Computed values

compound, space group, system, theory, remark, result, expt.
T′-lanthanum cuprate, -, "Ir-for-Cu substitution, 1 in every 5 substituted", DFT (PBEsol), -, density of states N(E) averaged over approximately E_F ± 0.4 eV 0.216 states/eV per atom; spin polarization P close to the Fermi level -29.49 %; net spin magnetisation per cell 2.275 Bohr magnetons; largest local magnetic moment (spin contribution) 0.966 Bohr magnetons, -
Al1 Pd12 V3, "P4/mmm, tetragonal", -, DFT (r2SCAN), -, maximum integrated spin magnetization within an atomic sphere 1.90 Bohr magnetons, -
As2 Hf1 Mn2, "I4/mmm, tetragonal", -, DFT (LDA), -, density of states N(E) averaged over approximately E_F ± 0.2 eV 0.795 states/eV per atom, -
Ni1 P1 Ta1(100) surface, "Pnma, orthorhombic", 6.0 Å thick, r2SCAN+rVV10, -, calculated band gap 0.00 eV, -
L21 Co2CrAl, -, -, DFT (r2SCAN), -, density of states at the Fermi level 0.53 per eV per atom, -
As4 Ca2 Mn1 Pd3, "P-4m2, tetragonal", -, DFT (r2SCAN), -, total magnetic moment per atom 0.00 μB/atom, -
YNbO4, C2/m, -, DFT (r2SCAN), -, average volume per atom 15.3 Å^3/atom, YNbO4 (C2/c): volume = 12.36 Å³/atom (diffraction)
As1 Sn5 Te4, "I4, tetragonal", -, r2SCAN+rVV10, -, Bader partial charge averaged over Sn sites 0.68 e; Bader partial charge averaged over As sites -0.83 e; Bader partial charge averaged over Te sites -0.64 e, -
Cd2ZnO3, Imm2, interstitial O, hybrid DFT (HSE06), -, trap level E_t − E_v (+1/0) 0.59 eV; trap depth E_c − E_t (+1/0) 0.67 eV, -
HgZnIn2Ga2Sn2As2P6, P1, -, r2SCAN+rVV10, -, calculated band gap 0.82 eV, -
Ni2 Ta1 Te2, "Pnma, orthorhombic", "interchange of one Ni atom and one Ta atom, charge: 0", r2SCAN+rVV10, -, site-exchange energy for two neighboring atoms 2.83 eV, -
Cd1 Hg4 Se4 Te1(001) surface, "I-4m2, tetragonal", "half a plane of Hg termination above Se, Hg and Se and, on the other side, half a plane of Hg termination above Te", r2SCAN+rVV10, -, average surface formation energy 0.24 J/m^2; half the trace of the mean surface stress tensor (tensile positive) 0.3 N/m, -
CrRh3O6, R3, -, DFT (r2SCAN), -, heat of formation -1.26 eV/atom, -
Ba2 H6 Mg1, "P-3m1, trigonal", n-type conduction, r2SCAN + spin-orbit coupling, -, "S (900 K, doping 1e+18 cm⁻³) -679 uV/K; S (900 K, doping 1e+19 cm⁻³) -482 uV/K; S (900 K, doping 1e+20 cm⁻³) -292 uV/K; S (900 K, doping 1e+21 cm⁻³) -133 uV/K", -
CaYFe4Si4, P4/mmm, "double counting: fixed, bands: pbesol, kelvin: 600", "PBEsol+DMFT at 600 K with a fixed double counting, paramagnetic", -, paramagnetic DMFT band gap 0.0 eV; DMFT mass enhancement 1/Z 2.62; Sommerfeld coefficient γ per formula unit from DMFT 89.1 mJ/(mol K²); largest long-lived local moment along one axis in paramagnetic DMFT 1.23 Bohr magnetons; largest single-axis instantaneous local moment from dynamical mean-field theory 2.05 Bohr magnetons, -
MgLaCuZn, F-43m, "neutral Zn-on-Mg antisite, 32-atom cell", hybrid DFT (HSE06), -, density of states N(E) averaged over approximately E_F ± 0.4 eV 0.451 states/eV per atom, -
Ba4La4SbAs3, Amm2, -, DFT (r2SCAN), -, average volume per atom 34.9 Å^3/atom, -
Hf2 Ni2 Sb1, "P4/mbm, tetragonal", -, DFT (r2SCAN), -, interband ε_2 at 0.5 eV 23; interband ε_2 at 0.75 eV 38; interband ε_2 at 1 eV 56; interband ε_2 at 1.25 eV 43; interband ε_2 at 1.5 eV 28; interband ε_2 at 2 eV 23, -
Ni2Cu5Zn5, C2/m, -, DFT (r2SCAN), -, real part of the dielectric function at 633 nm -12; imaginary relative permittivity (2nk) at 633 nm 16, -
Mo1 S3 Se1 W1, "P3m1, trigonal", -, r2SCAN+rVV10, -, energy separation between the two highest valence bands 0.12 eV, -
Er5Mo2O12, C2, -, r2SCAN+U shifted to the HSE06 gap, 4f levels left out, calculated blueshift of the absorption onset from the bandgap 0.22 eV; direct absorption edge (α = 10 μm⁻¹) 3.61 eV; α_dir(589 nm) 3.0 per μm; theoretical maximum power conversion efficiency of a 0.5 μm thick solar cell from direct absorption 12.0 %, -
Ba4 Co3 Nb1 O12, "P1, triclinic", -, r2SCAN+U, -, single-crystal elastic constant C11 241 GPa; single-crystal elastic constant C12 78.2 GPa; single-crystal elastic constant C13 68.6 GPa; single-crystal elastic constant C22 238 GPa; single-crystal elastic constant C23 68.6 GPa; single-crystal elastic constant C33 282 GPa, -
Ni1 S4 V2, "Fd-3m, cubic", -, DFT (r2SCAN), -, real part of the dielectric function at 633 nm 7.0; imaginary relative permittivity (2nk) at 633 nm 8.8, -
Sr3Ti2SnO9, P-3m1, -, MACE-MPA-0 (machine-learned potential), -, average volume per atom 12.7 Å^3/atom, -